According to r2SCAN, YMo2Si2C (P4/mmm) has a hull distance of 72 meV/atom, a cohesion energy of 5.86 eV/atom, a total DOS at the Fermi energy of 0.46 per eV per atom, a bare electronic specific heat coefficient γ of 6.48 mJ/(mol K²) and a density of 6.21 g/cm³.
According to r2SCAN, Zn$_{5}$PdLa$_{6}$ (Cmmm, orthorhombic) has a hull distance of 18 meV/atom, a cohesion energy of 3.32 eV/atom, a total DOS at the Fermi energy of 0.91 per eV per atom, a bare electronic specific heat coefficient γ of 25.7 mJ/(mol K²) and a density of 6.70 g/cm³.
According to r2SCAN, Y3InC (Pm-3m) has a hull distance of 0.0 meV/atom, a cohesion energy of 5.17 eV/atom, a total DOS at the Fermi energy of 0.07 per eV per atom, a bare electronic specific heat coefficient γ of 0.80 mJ/(mol K²) and a density of 5.49 g/cm³.
At the r2SCAN level, Au$_{2}$RhSc (P4/mmm, tetragonal) shows a hull distance of 0.0 meV/atom, a cohesion energy of 4.80 eV/atom, a total DOS at the Fermi energy of 0.18 per eV per atom, a bare electronic specific heat coefficient γ of 1.64 mJ/(mol K²), a density of 13.59 g/cm³ and a ΔE$_{f}$ with SOC of -0.750 eV/atom.
According to r2SCAN, CuNiBaSi (P$\bar{6}$m2, hexagonal) has a hull distance of 38 meV/atom, a cohesion energy of 4.18 eV/atom, a total DOS at the Fermi energy of 0.54 per eV per atom, a bare electronic specific heat coefficient γ of 5.12 mJ/(mol K²) and a density of 5.84 g/cm³.
At the r2SCAN level, Ag$_{2}$YLa$_{2}$ (P2$_{1}$/m, monoclinic) shows a hull distance of 37 meV/atom, a cohesion energy of 3.74 eV/atom, a total DOS at the Fermi energy of 0.91 per eV per atom, a bare electronic specific heat coefficient γ of 10.70 mJ/(mol K²) and a density of 6.84 g/cm³.
According to r2SCAN, Zn$_{9}$Ag$_{2}$Ca (R$\bar{3}$m, rhombohedral) has a hull distance of 33 meV/atom, a cohesion energy of 1.91 eV/atom, a total DOS at the Fermi energy of 0.21 per eV per atom, a bare electronic specific heat coefficient γ of 6.0 mJ/(mol K²) and a density of 7.38 g/cm³.
At the r2SCAN level, Pd$_{3}$Rh$_{3}$Ta$_{2}$ (Pmmm, orthorhombic) shows a hull distance of 23 meV/atom, a cohesion energy of 6.11 eV/atom, a total DOS at the Fermi energy of 0.46 per eV per atom, a bare electronic specific heat coefficient γ of 8.64 mJ/(mol K²), a density of 13.88 g/cm³ and a ΔE$_{f}$ with SOC of -0.544 eV/atom.
At the r2SCAN level, Hf$_{2}$Se$_{3}$ (C2/m, monoclinic) shows a hull distance of 37 meV/atom, a cohesion energy of 5.49 eV/atom, a total DOS at the Fermi energy of 0.43 per eV per atom, a bare electronic specific heat coefficient γ of 5.05 mJ/(mol K²), a density of 8.77 g/cm³ and a ΔE$_{f}$ with SOC of -1.423 eV/atom.
At the r2SCAN+rVV10 level, BiCu (Pmma, orthorhombic) shows a hull distance of 78 meV/atom, a cohesion energy of 3.26 eV/atom, a total DOS at the Fermi energy of 0.29 per eV per atom, a bare electronic specific heat coefficient γ of 1.38 mJ/(mol K²), a density of 10.45 g/cm³ and a ΔE$_{f}$ with SOC of 0.102 eV/atom.
According to r2SCAN, Ni13Zn3 (Amm2) has a hull distance of 29 meV/atom, a cohesion energy of 4.12 eV/atom, a total DOS at the Fermi energy of 1.02 per eV per atom, a bare electronic specific heat coefficient γ of 38.7 mJ/(mol K²) and a density of 9.13 g/cm³.
According to r2SCAN+rVV10, Y$_{4}$Sb$_{2}$TeSe (P2/m, monoclinic) has a hull distance of 26 meV/atom, a cohesion energy of 5.14 eV/atom, a total DOS at the Fermi energy of 0.38 per eV per atom, a bare electronic specific heat coefficient γ of 7.12 mJ/(mol K²), a density of 5.98 g/cm³ and a ΔE$_{f}$ with SOC of -1.613 eV/atom.
At the r2SCAN level, Pt$_{3}$Pd$_{4}$V (Immm, orthorhombic) shows a hull distance of 0.0 meV/atom, a cohesion energy of 5.04 eV/atom, a total DOS at the Fermi energy of 1.00 per eV per atom, a bare electronic specific heat coefficient γ of 18.80 mJ/(mol K²), a density of 14.88 g/cm³ and a ΔE$_{f}$ with SOC of -0.270 eV/atom.
At the r2SCAN level, MnAgOTe (P4/nmm, tetragonal) shows a hull distance of 81 meV/atom, a cohesion energy of 3.75 eV/atom, a total DOS at the Fermi energy of 0.22 per eV per atom, a bare electronic specific heat coefficient γ of 2.08 mJ/(mol K²), a density of 6.40 g/cm³ and a ΔE$_{f}$ with SOC of -0.940 eV/atom.
At the r2SCAN level, Al$_{7}$Co$_{2}$Fe$_{2}$ (C2/m, monoclinic) shows a hull distance of 53 meV/atom, a cohesion energy of 4.29 eV/atom, a total DOS at the Fermi energy of 0.20 per eV per atom, a bare electronic specific heat coefficient γ of 5.3 mJ/(mol K²) and a density of 4.77 g/cm³.
At the r2SCAN+rVV10 level, SnY$_{2}$P (R$\bar{3}$m, rhombohedral) shows a hull distance of 74 meV/atom, a cohesion energy of 5.24 eV/atom, a total DOS at the Fermi energy of 0.31 per eV per atom, a bare electronic specific heat coefficient γ of 2.92 mJ/(mol K²), a density of 5.28 g/cm³ and a ΔE$_{f}$ with SOC of -1.317 eV/atom.
At the r2SCAN level, Ti$_{3}$SiC (Cmcm, orthorhombic) shows a hull distance of 8 meV/atom, a cohesion energy of 6.13 eV/atom, a total DOS at the Fermi energy of 0.61 per eV per atom, a bare electronic specific heat coefficient γ of 7.15 mJ/(mol K²) and a density of 4.51 g/cm³.
At the r2SCAN level, GaMgCa$_{6}$ (I4/mmm, tetragonal) shows a hull distance of 51 meV/atom, a cohesion energy of 2.27 eV/atom, a total DOS at the Fermi energy of 0.73 per eV per atom, a bare electronic specific heat coefficient γ of 13.76 mJ/(mol K²) and a density of 1.99 g/cm³.
At the r2SCAN level, Au$_{2}$PdMn$_{2}$ (C2/m, monoclinic) shows a hull distance of 26 meV/atom, a cohesion energy of 3.85 eV/atom, a total DOS at the Fermi energy of 0.34 per eV per atom, a bare electronic specific heat coefficient γ of 4.00 mJ/(mol K²), a density of 12.73 g/cm³ and a ΔE$_{f}$ with SOC of -0.389 eV/atom.
According to r2SCAN, Zr3Ti2Al3 (P63/mcm) has a hull distance of 30 meV/atom, a cohesion energy of 5.06 eV/atom, a total DOS at the Fermi energy of 0.97 per eV per atom, a bare electronic specific heat coefficient γ of 18.32 mJ/(mol K²) and a density of 4.86 g/cm³.
According to r2SCAN, MnCo4Ni8 (C2/m) has a hull distance of 54 meV/atom, a cohesion energy of 4.59 eV/atom, a total DOS at the Fermi energy of 0.95 per eV per atom, a bare electronic specific heat coefficient γ of 29.1 mJ/(mol K²) and a density of 8.99 g/cm³.
At the r2SCAN level, Ag7Au2 (P-31m) shows a hull distance of 14 meV/atom, a cohesion energy of 3.03 eV/atom, a total DOS at the Fermi energy of 0.26 per eV per atom, a bare electronic specific heat coefficient γ of 5.49 mJ/(mol K²), a density of 12.24 g/cm³ and a ΔE$_{f}$ with SOC of -0.038 eV/atom.
At the r2SCAN level, Fe$_{4}$BaSb$_{12}$ (Im$\bar{3}$, cubic) shows a hull distance of 49 meV/atom, a cohesion energy of 3.13 eV/atom, a total DOS at the Fermi energy of 0.33 per eV per atom, a bare electronic specific heat coefficient γ of 13.1 mJ/(mol K²), a density of 7.63 g/cm³ and a ΔE$_{f}$ with SOC of -0.112 eV/atom. Experimentally, it has a Sommerfeld coefficient of 114.9 mJ/(mol K²) (by relaxation calorimetry, on a polycrystal).
At the r2SCAN level, BiSnSc$_{4}$O (Cmcm, orthorhombic) shows a hull distance of 85 meV/atom, a cohesion energy of 4.89 eV/atom, a total DOS at the Fermi energy of 0.57 per eV per atom, a bare electronic specific heat coefficient γ of 9.38 mJ/(mol K²), a density of 6.02 g/cm³ and a ΔE$_{f}$ with SOC of -1.378 eV/atom.
According to r2SCAN, Mo$_{2}$NbTi$_{6}$ (P$\bar{3}$m1, trigonal) has a hull distance of 69 meV/atom, a cohesion energy of 5.08 eV/atom, a total DOS at the Fermi energy of 1.01 per eV per atom, a bare electronic specific heat coefficient γ of 21.33 mJ/(mol K²) and a density of 6.31 g/cm³.
According to r2SCAN, AlZr$_{2}$N MAX phase has a hull distance of 57 meV/atom, a cohesion energy of 6.14 eV/atom, a total DOS at the Fermi energy of 0.37 per eV per atom, a bare electronic specific heat coefficient γ of 3.52 mJ/(mol K²) and a density of 5.65 g/cm³.
At the r2SCAN level, Al$_{3}$FeSc$_{4}$ (P4/mmm, tetragonal) shows a hull distance of 35 meV/atom, a cohesion energy of 4.31 eV/atom, a total DOS at the Fermi energy of 0.55 per eV per atom, a bare electronic specific heat coefficient γ of 10.32 mJ/(mol K²) and a density of 3.54 g/cm³.
According to r2SCAN+rVV10, ScLa$_{2}$Te$_{2}$S$_{2}$ (I4/mmm, tetragonal) has a hull distance of 86 meV/atom, a cohesion energy of 5.45 eV/atom, a total DOS at the Fermi energy of 0.56 per eV per atom, a bare electronic specific heat coefficient γ of 9.24 mJ/(mol K²), a density of 5.61 g/cm³ and a ΔE$_{f}$ with SOC of -2.041 eV/atom.
According to r2SCAN, β-Nb$_{2}$N has a hull distance of 0.0 meV/atom, a cohesion energy of 6.94 eV/atom, a total DOS at the Fermi energy of 0.37 per eV per atom, a bare electronic specific heat coefficient γ of 2.64 mJ/(mol K²) and a density of 8.21 g/cm³. In the lab, Nb2N (hexagonal close-packed, P63/mmc) shows a density of 8.31 g/cm³.
According to r2SCAN, PdCo$_{2}$Nb$_{8}$Sb$_{4}$ (I$\bar{4}$2m, tetragonal) has a hull distance of 63 meV/atom, a cohesion energy of 5.32 eV/atom, a total DOS at the Fermi energy of 0.72 per eV per atom, a bare electronic specific heat coefficient γ of 25.5 mJ/(mol K²), a density of 8.86 g/cm³ and a ΔE$_{f}$ with SOC of -0.309 eV/atom.
According to r2SCAN, MoRh6Ga (P4/mmm) has a hull distance of 6 meV/atom, a cohesion energy of 5.46 eV/atom, a total DOS at the Fermi energy of 0.68 per eV per atom, a bare electronic specific heat coefficient γ of 12.88 mJ/(mol K²) and a density of 11.68 g/cm³.
At the r2SCAN level, RhRuNiCr (Pmmm, orthorhombic) shows a hull distance of 83 meV/atom, a cohesion energy of 4.96 eV/atom, a total DOS at the Fermi energy of 0.84 per eV per atom, a bare electronic specific heat coefficient γ of 7.88 mJ/(mol K²) and a density of 10.13 g/cm³.